Simulation summary

## matlockite-type bismuth(III) oxychloride
r2SCAN+D4 results
magnetization M: 0.0 Bohr magnetons per atom

## Th$_2$PPo (R-3m)
PBEsol results
magnetization M: 0.0 Bohr magnetons per atom

## WRu$_2$In (Fm-3m)
PET-MAD-S 1.6 (machine-learned potential) results
softest optical mode frequency at q = 0 (negative if unstable): 117.7 1/cm

## MoSn$_4$S$_{10}$ (P-3m1)
r2SCAN+rVV10 results
D(E) averaged from about 0.4 eV below to about 0.4 eV above E$_F$: 0.204 states/eV per atom

## 4H-SiC crystal grown in hydrogen (10^−1 bar, 1500 °C, anion share 0.1) with Al incorporated at 10^17.8 cm⁻³ and then heat-treated at 1200 °C
VASP (PBEsol with hybrid band edges) results
remark: hydrogen from H2 or its compound with the anion, whichever gives it the lower chemical potential
log10 of the hole concentration in cm⁻³: 15.75
acceptor energy level: 0.354 eV
supersaturation Δμ: -0.665 eV

## KCu$_2$I$_3$ (Cmcm)
r2SCAN+rVV10 results
formation energy: -0.7 eV per atom

## cooperite (platinous sulfide), uniaxially strained by -1.5% along [001]
GFN1-xTB (tight binding) results
remark: doubtful: it relaxed to a cell whose proportions differ from the given one's by over 8%
volume: 19 A^3/atom
experiment: unstrained PtS (P42/mmc): volume = 18.36 Å³/atom (diffraction)

## NaInSn$_6$ (Fm-3m)
anisotropic Eliashberg theory in PBEsol results
T$_c$ obtained by solving the anisotropic Eliashberg equations: 7.5 K